{"formula": "AuAlSe2", "sg": "Ibam", "case": "interstitial H, in the growth that favours it most", "xc": "r²SCAN+rVV10 with HSE06 band edges", "remark": "further charges may be stable", "formation energy E_f of the defect with charge +1 for a Fermi level at the top of the valence band [eV]": 0.94, "formation energy E_f of the defect with charge 0 for a Fermi level at the top of the valence band [eV]": 1.85, "formation energy E_f of the defect with charge -1 for a Fermi level at the top of the valence band [eV]": 2.76}
{"formula": "SrLaAl3O7", "sg": "Cmm2", "case": "electrons", "xc": "HSE06 + SOC", "Seebeck coefficient at 600 K and a carrier concentration of 1e+18 cm⁻³ [μV K⁻¹]": -488, "Seebeck coefficient at 600 K and a carrier concentration of 1e+19 cm⁻³ [μV K⁻¹]": -294, "Seebeck coefficient at 600 K and a carrier concentration of 1e+20 cm⁻³ [μV K⁻¹]": -127}
{"formula": "Ra₂EuWO₆", "sg": "Fm-3m", "xc": "r2SCAN", "mean Ra Bader volume [Å^3]": 26.4, "mean Eu Bader volume [Å^3]": 15.8, "mean W Bader volume [Å^3]": 8.8, "mean O Bader volume [Å^3]": 13.9}
{"formula": "Ba₈Ni₆N₇", "sg": "C2/c", "xc": "r2SCAN", "bulk modulus B0 [GPa]": 60}
{"formula": "Tl₂AgCu₂F₇", "sg": "I4/mmm", "xc": "r²SCAN+U", "formation enthalpy [eV per atom]": -1.77}
{"formula": "Ca₂Y₂MnFeZr₂O₁₂", "sg": "Cc", "case": "(2 2 1) surface plane", "xc": "r2SCAN", "remark": "may be polar", "surface energy γ [J/m²]": 1.27}
{"formula": "Mg2Pd3Ga2", "sg": "C2/m", "xc": "r2SCAN", "remark": "metallic, and in good metals electrons carry most of the heat", "B/G ratio": 4.27, "longitudinal wave velocity [km s⁻¹]": 4.32, "transverse wave speed cT [km s⁻¹]": 1.82, "average speed of sound [km s⁻¹]": 2.06, "TD [K]": 242, "κph,min [W/m·K]": 0.69}
{"formula": "Bi₃AlTe₆", "sg": "Cmc2₁", "xc": "r²SCAN shifted to the HSE06 gap + SOC", "calculated E_onset − Eg [eV]": 0.16, "energy at which direct absorption first reaches 10 per micrometre [eV]": 0.80, "direct absorption coefficient at 589 nm [per μm]": 62, "photovoltaic efficiency limit of a 0.5 μm film from direct optical transitions [%]": 10.3}
{"formula": "MoPAs", "sg": "Cmc2₁", "xc": "HSE06", "mean atomic volume [A^3/atom]": 15.5}
{"formula": "interface of KTaO₃ with SrTiO₃, strained to KTaO₃ (001)", "xc": "a dielectric-dependent hybrid + SOC", "remark": "this method failed a lab check: barrier for electrons", "barrier height for electrons going from KTaO₃ to SrTiO₃ [eV]": -0.002}
{"formula": "lithium nitrate (LiNO₃)", "sg": "R-3c", "xc": "HSE06", "minimum optical phonon frequency ω_min at the Γ point (imaginary modes negative) [cm⁻¹]": 119.6}
{"formula": "AgBiO₂", "sg": "P2₁/m", "xc": "HSE06", "remark": "doubtful: it includes the strain energy of another functional's geometry", "formation enthalpy [eV per atom]": -0.76}
{"formula": "Sr2MgZn7", "sg": "P-4m2", "xc": "r2SCAN", "energy below which phonons contribute half of the electrical resistivity at 77 K [meV]": 8.9}
{"formula": "rutile tin dioxide", "case": "[001] axis strained uniaxially by -1%", "xc": "r2SCAN", "calculated VBM–CBM gap [eV]": 1.80, "measured": "unstrained SnO2 (rutile, P42/mnm): band gap = 3.8 eV (powder, UV-vis-NIR diffuse reflectance)"}
{"formula": "Cs3Mn2Br2Cl5", "sg": "I4/mmm", "xc": "r²SCAN+U+rVV10", "Bader partial charge averaged over Cs sites [e]": 0.85, "Bader partial charge averaged over Mn sites [e]": 1.45, "Bader partial charge averaged over Br sites [e]": -0.77, "Bader partial charge averaged over Cl sites [e]": -0.78}
{"formula": "Zr–Al–O glass (18.2 at.% Zr, 18.2 at.% Al and 63.6 at.% O)", "case": "W substitutional on Zr (WZr)", "xc": "HSE06", "remark": "this method missed its lab check; a learned potential made the glass; only 3 of 6 sites gave a value; often inside a band", "SD of vertical charge transition level from E_VBM across defect sites (q: 0 → -1) [eV]": 0.15}
{"formula": "AlBNP", "sg": "R3m", "xc": "HSE06+D3(BJ)", "calculated largest gap near EF [eV]": 1.555, "calculated energy gap between occupied and unoccupied states [eV]": 1.555}
{"formula": "MnRh₄Zn₅", "sg": "C2/m", "xc": "r2SCAN", "elastic tensor component C44 [GPa]": 43.4, "elastic tensor component C55 [GPa]": 82.8, "elastic tensor component C66 [GPa]": 93.7, "elastic tensor component C15 [GPa]": 44.8, "elastic tensor component C25 [GPa]": -17.4, "elastic tensor component C35 [GPa]": -24.1}
{"formula": "CsGdP₄O₁₂", "sg": "P2₁/c", "xc": "r2SCAN", "square root of the a-axis mean-square displacement of P at 298 K [Å]": 0.077, "rms displacement of P along the b axis at 298 K [Å]": 0.075, "rms vibrational amplitude of phosphorus in the c direction at 298 K [Å]": 0.074, "square root of the a-axis mean-square displacement of O at 298 K [Å]": 0.101, "rms displacement of O along the b axis at 298 K [Å]": 0.102, "rms vibrational amplitude of oxygen in the c direction at 298 K [Å]": 0.101}
{"formula": "CsMg₄Mn₆O₁₅", "sg": "Im-3m", "xc": "r2SCAN", "average on-site plus induced spin moment μs per Mn [Bohr magnetons]": 3.49}
{"formula": "amorphous Zn64Al36 oxide", "xc": "r²SCAN with HSE06's shift", "remark": "a learned potential made the glass", "refractive index at 633 nm": 1.817}
{"formula": "ordered PdIn₀.₅Al₀.₅", "sg": "P4/mmm", "xc": "LDA", "formation enthalpy [eV per atom]": -0.74}
{"formula": "FeNiCo₁₆", "sg": "C2/m", "xc": "PBEsol", "formation enthalpy [eV per atom]": 0.02}
{"formula": "MnCo₅Ga₂", "sg": "R-3m", "case": "(01-18) surface plane", "xc": "r2SCAN", "surface energy γ [J/m²]": 2.12}
{"formula": "Ru₂Co₂Cu", "sg": "I4mm", "xc": "MGGAC", "near-Fermi-level density of states (DOS, window half-width ≈ 0.2 eV) [states/eV per atom]": 0.923, "spin polarisation near the Fermi level [%]": -15.31, "max. atomic spin moment ms [Bohr magnetons]": 1.811}
{"formula": "LaPt₂In₂", "sg": "I4/mmm", "xc": "r2SCAN", "ε2^inter(0.5 eV)": 71, "ε2^inter(0.75 eV)": 41, "ε2^inter(1 eV)": 20, "ε2^inter(1.25 eV)": 16, "ε2^inter(1.5 eV)": 10, "ε2^inter(2 eV)": 8.4}
{"formula": "Pt₃Ag₂", "sg": "R-3m", "xc": "r2SCAN", "remark": "metallic, and in good metals electrons carry most of the heat", "B/G ratio": 3.31, "longitudinal wave velocity [km s⁻¹]": 4.05, "transverse wave speed cT [km s⁻¹]": 1.88, "average speed of sound [km s⁻¹]": 2.12, "TD [K]": 251, "κph,min [W/m·K]": 0.69}
{"formula": "Co3Ga2Ge2", "sg": "R-3m", "xc": "PET-OMat-S (machine-learned potential)", "minimum optical phonon frequency ω_min at the Γ point (imaginary modes negative) [cm⁻¹]": 112.1}
{"formula": "NiAsTe", "sg": "Pmn2₁", "xc": "r2SCAN", "ε2^inter(0.5 eV)": 42, "ε2^inter(0.75 eV)": 25, "ε2^inter(1 eV)": 25, "ε2^inter(1.25 eV)": 22, "ε2^inter(1.5 eV)": 23, "ε2^inter(2 eV)": 26}
{"formula": "ordered In₀.₅Al₀.₅Se", "sg": "P-1", "xc": "r²SCAN+rVV10", "formation enthalpy [eV per atom]": -0.77}
{"formula": "fergusonite lanthanum niobate", "case": "Ti substitutional on Nb (TiNb)", "xc": "r²SCAN with HSE06 band edges", "charge-state transition level (+2/+1) referenced to the VBM [eV]": 0.90, "charge-state transition level (+2/+1) under the CBM [eV]": 4.47}
{"formula": "2H-molybdenum diselenide", "xc": "r²SCAN and r²SCAN+rVV10", "total (electronic + ionic) dielectric constant": 13.2, "measured": "static permittivity = 17.8 (2H, in the basal plane, infrared reflectivity)"}